SrMoSiN4 (I-4) was studied in PBE, where its density equals 3.83 g/cm³ and its cohesive energy equals 5.60 eV/atom.
Within r2SCAN, LiEuAlH6 (F-43m) is found to have a volume of 10.7 Å³/atom.
Within r2SCAN, hexagonal Ba1 F1 N3 (No. 194) is found to have a density of 3.36 g/cm³, an energy above competing phases of 93 meV/atom and a cohesive energy of 4.83 eV/atom.
Within PBE, cubic Ag1 Co1 Cu1 Mo1 (No. 216) (remark: doubtful: it includes the strain energy of another functional's geometry) is found to have a formation energy of 0.44 eV/atom.
tetragonal ordered Hf0.5Ti0.5O2 (No. 119) (ε_biax = +1.5% in the (110) plane, all other strains zero) was studied in LDA (remark: doubtful), where its hole mass (harmonic mean over directions) equals 2.595 m_e.
Within PBEsol, AuCu3-type ScPd3 (remark: without LO-TO splitting) is found to have a highest zone-center phonon of 216 cm-1.
ZnSiN2 (R3m) (+1.5% biaxial strain in the (0001) plane, other dimensions held) was studied in PBEsol+D3(BJ), where its hole mass (harmonic mean over directions) equals 0.507 m_e.
Within r²SCAN+rVV10, orthorhombic Cu1 P1 S2 (No. 62) is found to have an electron effective mass of 0.38 m_e.
orthorhombic Cl2 Cr1 I2 Rb2 (No. 64) was studied in r²SCAN+rVV10 fit to orders, Monte Carlo, where its Curie temperature by the fit to orders equals 157 K.
Within r²SCAN+rVV10, monoclinic Be1 F6 Sn2 (No. 5) is found to have a density of 4.40 g/cm³, an energy above competing phases of 32 meV/atom and a cohesive energy of 4.56 eV/atom.
monoclinic Cr1 O3 Rb2 (No. 15) (double counting: following, kelvin: 600) was studied in PBEsol+DMFT at 600 K, where its magnetic ions' share of the states at the poorer edge of the gap by DMFT, taken as 0 if there is no gap or a wide band sets it equals 69 %.
Within PBEsol, rhombohedral ordered Ga0.5Al0.5As (No. 166) is found to have a lowest optical phonon at the zone centre (negative if imaginary) of 91.95 cm⁻¹.
2H-SiC (4 GPa) was studied in PBEsol, where its volume equals 10.2 Å³/atom. Experimentally, SiC (P63mc) at ambient pressure has a volume of 10.34 Å³/atom (diffraction).
cubic Mo1 Ni1 Ti1 W1 (No. 216) was studied in LDA, where its bulk modulus equals 248 GPa.
Within PBEsol, hexagonal C1 N2 Ti1 W2 (No. 187) is found to have a density of states within about 0.2 eV of the Fermi level of 0.247 states/eV per atom, a shear modulus (Hill average) of 269.1 GPa, a Young's modulus (Hill average) of 648.1 GPa, an elastic constant C11 of 712.3 GPa, an elastic constant C12 of 204.3 GPa and an elastic constant C13 of 147.4 GPa.
tetragonal Al1 In2 N2 P1 (No. 119) was studied in PBEsol, where its density of states within about 0.2 eV of the Fermi level equals 0.081 states/eV per atom.